compound  space group  case  functional  remark  result  observed
Br2Ca2MgO2  #11  -  r²SCAN+rVV10  -  net magnetic moment μ 0.0 μ_B/atom  -
BaMnP2Rh  #129  -  r²SCAN  -  average volume per atom 21 Å³/atom  -
AlH6O6V  #1  kelvin: 600  PBEsol+DMFT on the frontier bands at 600 K, paramagnetic  -  theoretical electronic gap of the paramagnetic phase from dynamical mean-field theory applied to the frontier bands 4.6 eV; long-lived local moment along one axis from paramagnetic DMFT on the frontier bands 2 μB; single-axis instantaneous local moment (frontier-band DMFT) 2 μB  -
thiospinel CuS4Zr2  -  -  PBEsol, quasi-harmonic to first order  -  average linear thermal expansion coefficient at 300 K (PBEsol) 7.9 10⁻⁶/K; mean linear CTE (300–1000 K, PBEsol) 8.8 10⁻⁶/K; GGA-PBEsol mean Grüneisen coefficient at 300 K 1.22; PBEsol temperature derivative of pressure at constant volume at 300 K 2.36 MPa/K  -
C2MoNSc2  #194  -  GGA-PBEsol  -  ρ 5.68 g/cm³; density of states at the Fermi level 0.51 per eV per atom  -
half-Heusler LuPdSb  #216  -  r²SCAN+rVV10  -  ρ 9.95 g/cm³; E_hull (compound itself excluded from the hull) -157 meV per atom; cohesion energy 5.11 eV/atom  -
MoNbTa  #107  in the NbWMo lattice  GGA-PBE  -  density of states within about 0.2 eV of the Fermi energy 0.878 states/eV per atom; mean Fermi speed 5.336 10⁵ m/s  -
AgPo4Rb2Ta  #70  -  HSE  -  theoretical direct band gap 1.84 eV  -
BaMg2S4Sr  #8  -  HSE  -  theoretical electronic band gap 3.5 eV  -
Bi2O4Sr  #12  -  GGA-PBEsol  -  ρ 7.44 g/cm³  density = 7.392 g/cm³ (from XRD lattice parameters)
CuMg3NiSb3  #156  -  r²SCAN  -  ρ 5.59 g/cm³; cohesion energy 3.05 eV/atom; density of states at the Fermi level 0.416 per eV per atom  -
F6HfMg  #148  -  r²SCAN  -  ρ 4.37 g/cm³; E_hull (compound itself excluded from the hull) -10 meV per atom; cohesion energy 5.66 eV/atom  -
BiInTe3  R3m  -  HSE  -  theoretical electronic band gap 0.5 eV  -
CCuZr2  #194  -  r²SCAN  -  ρ 6.72 g/cm³; cohesion energy 6.17 eV/atom; density of states at the Fermi level 0.67 per eV per atom  -
Ba2AgS2Br2  I4/mmm  -  GGA-PBEsol  -  twice the first moment of the Eliashberg function α²F(ω) 121 meV²; ωln 12.2 meV  -
As4B3Ga  #215  -  GGA-PBEsol  -  shear modulus (VRH average) 89.51 GPa; isotropic Young's modulus in the Voigt–Reuss–Hill (VRH) scheme 213.3 GPa; maximum zone-centre vibrational frequency of the computational cell 639.6 cm⁻¹; mixing energy relative to GaAs and BAs in the F-43m structure 172.2 meV per atom; Hill-averaged Poisson ratio 0.191; calculated Vickers hardness (empirical relation) 13.52 GPa  -
δ-NW  #187  in the WC lattice  GGA-PBEsol  -  density of states within about 0.2 eV of the Fermi energy 0.495 states/eV per atom; mean Fermi speed 7.116 10⁵ m/s  -
B32 InNa  -  -  MACE-MPA-0 (machine-learned potential)  -  average volume per atom 26 Å³/atom  volume = 24.63 Å³/atom (diffraction)
Co9H2Ni  #83  double counting: fixed, kelvin: 600  PBEsol+DMFT at 600 K with a fixed double counting, paramagnetic  -  DMFT-calculated electronic gap of the paramagnet 0.0 eV; correlation-induced mass enhancement calculated with DMFT 2.2; coefficient of the T-linear electronic heat capacity per formula unit in DMFT 147.1 mJ/(mol K²); largest long-time local moment (z component, paramagnetic DMFT) 0.8 μB; largest equal-time local moment along one axis in DMFT 1.62 μB  -
CsLaIrO6  P312  -  GGA-PBE  -  ρ 4.81 g/cm³; E_hull (compound itself excluded from the hull) 56 meV per atom; cohesion energy 4.93 eV/atom  -
AlF4Rb  #127  -  HSE  -  theoretical direct band gap 9.67 eV  -
LiS2Sc  #156  -  SevenNet-0 (machine-learned potential)  -  average volume per atom 20 Å³/atom  -
Br2CuLi4N  #71  -  r²SCAN  -  ρ 3.20 g/cm³; cohesion energy 3.24 eV/atom  -
NNb  #225  -  RPBE  -  density of states within about 0.2 eV of the Fermi energy 0.513 states/eV per atom  -
B1 SrTe  -  -  LDA  -  polycrystalline longitudinal sound velocity 3.714 km s⁻¹; isotropic aggregate VS 2.145 km s⁻¹; θD from elastic constants 216.8 K  -
BOsSiW  #63  -  r²SCAN  -  net magnetic moment μ 0.0 μ_B/atom  -
AlBi2O6Sc  #148  -  GGA-PBEsol  -  θD from elastic constants 448.0 K  -
Br6K2Sb  #14  -  HSE  -  theoretical electronic band gap 0.0 eV  -
Au3Cu  #221  -  GGA-PBEsol  doubtful  density of states within about 0.2 eV of the Fermi energy 0.244 states/eV per atom  -
CaLa2MnO6  P21/c  -  GGA-PBE  -  theoretical electronic band gap 2.1 eV  -
Ge3NiTm  #65  -  r²SCAN  -  enthalpy of formation -0.6 eV/atom  -
Sb2SrZn  #129  wavelength: 555, thickness: 10  GGA-PBEsol  -  plasma energy (minimum over polarisation directions) 0.77 eV; second-highest principal plasma energy divided by the highest 1; spectral reflectance at 555 nm 42 %; plasmonic figure of merit −ε′/ε″ at 555 nm 0.00; L* colour parameter 71; a* (+ red, − green) -3  -